Computed values

tin dibromide [P-3m1, no. 164] (in the unit cell of GeBr<sub>2</sub>) was studied in hybrid DFT (HSE06), where its computed electronic band gap equals 2.5 eV. In experiments on unstrained SnBr2 (Pnma), the band gap is 3.4 eV (powder, 300 K, diffuse reflectance). Within r2SCAN+rVV10 shifted to the HSE06 gap, Rb<sub>4</sub>SeS [R-3m, no. 166] is found to have a n(0) of 1.80, an ε<sub>∞</sub> of 3.24, a n(589 nm) of 1.89, a birefringence Δn at long wavelengths of 0.001, an optical birefringence at 589 nm of 0.001 and an Abbe number of 11. Within hybrid DFT (HSE06), Zn4SeS3 [I-42m] is found to have a computed smallest valence-to-conduction band separation at the same k-point of 3.09 eV. hexagonal Laves phase TiFe<sub>2</sub> was studied in DFT (r2SCAN), where its modulus of rigidity (G) equals 87 GPa and its modulus of elasticity equals 218 GPa.